DFT results

[r2SCAN+U] Sr6YCr(BO3)6 (R-3), neutral O vacancy, site 18f at 0.04 0.16 0.39, O-rich: change in net magnetic moment = 0.0 Bohr magnetons
[r²SCAN] columbite-type tin dioxide: c-axis electron effective mass = 0.21 m_e, effective electron mass in the b direction = 0.21 m_e, electron effective mass along the a axis = 0.22 m_e; vs measured: SnO2 (P42/mnm): electron mass 0.23 m_e (along c), electron mass 0.299 m_e (in the basal plane, submillimetre cyclotron resonance)
[HISS+SOC] InGa3Al2P6 (Cm, #8): calculated lowest direct band-gap energy E_dir = 2.604 eV, hole conductivity effective mass (directional harmonic mean) = 0.298 m_e
[r²SCAN] Y3Zn3Ge (Imm2, #44): bulk modulus B0 = 72 GPa
[LDA] Pb8Te (I4/mmm, #139), (001) slab, 5.0 Å film (remark: doubtful): E_vac − EF = 4.01 eV
[r²SCAN] RuIr2Ga4 (I4/mmm): volume = 15.1 A^3/atom
[HSE06] Tl2Zn(H2P2O7)2·2H2O (P-1, #2): calculated bandgap = 6.38 eV
[LDA] RbKNaAs (P63mc, #186): G_VRH = 10.99 GPa, isotropic Young's modulus in the Voigt–Reuss–Hill (VRH) scheme = 27.54 GPa, elastic constant C11 = 37.40 GPa, elastic constant C12 = 12.49 GPa, elastic constant C13 = 10.24 GPa
[HSE06] Li5Ni4AlTi2O12 (C2, #5): calculated bandgap = 4.16 eV
[r2SCAN with HSE06 band edges] fergusonite LuNbO4 (C2/c), O vacancy, site 8f at 0.25 0.03 0.79: ZPL (h⁺ capture at q = +1) = 3.35 eV, E_rel (h⁺ capture at q = +1) = 1.17 eV, average phonon energy for hole capture in charge state +1 = 49 meV, Huang–Rhys factor (lower bound) for hole capture in the +1 charge state = 24.0, Eem (radiative h⁺ capture, initial charge +1) = 2.18 eV
[AMSET (on r2SCAN's bands)] Ba3Al2P4 (Pnma, #62): electron mobility (μe) in the PD = 11.2 cm²/Vs, μp in the photodiode = 6.9 cm²/Vs
[r2SCAN+U] CaEuFeNbO6 (F-43m, #216): nearest-neighbour Nb–O distance = 1.97 Å, nearest-neighbour Fe–O distance = 1.98 Å, nearest-neighbour Ca–O distance = 2.79 Å, nearest-neighbour Eu–O distance = 2.79 Å
[r²SCAN] LiPd6In8 (Pm-3m): formation enthalpy = -0.50 eV per atom
[HSE06 + SOC] SrHfV2O8 (C2/m, #12), holes: Seebeck coefficient (1e+18 cm⁻³ doping, 900 K) = 782 μV K⁻¹, Seebeck coefficient (1e+19 cm⁻³ doping, 900 K) = 584 μV K⁻¹, Seebeck coefficient (1e+20 cm⁻³ doping, 900 K) = 386 μV K⁻¹, Seebeck coefficient (1e+21 cm⁻³ doping, 900 K) = 196 μV K⁻¹
[r2SCAN+rVV10] MgCdSn2As4 (I-4, #82): second-order elastic constant C16 = 0.6 GPa
[HSE06 + SOC] half-Heusler YNiBi (F-43m, #216), holes: Seebeck coefficient (1e+18 cm⁻³ doping, 900 K) = -14 μV K⁻¹, Seebeck coefficient (1e+19 cm⁻³ doping, 900 K) = 12 μV K⁻¹, Seebeck coefficient (1e+20 cm⁻³ doping, 900 K) = 125 μV K⁻¹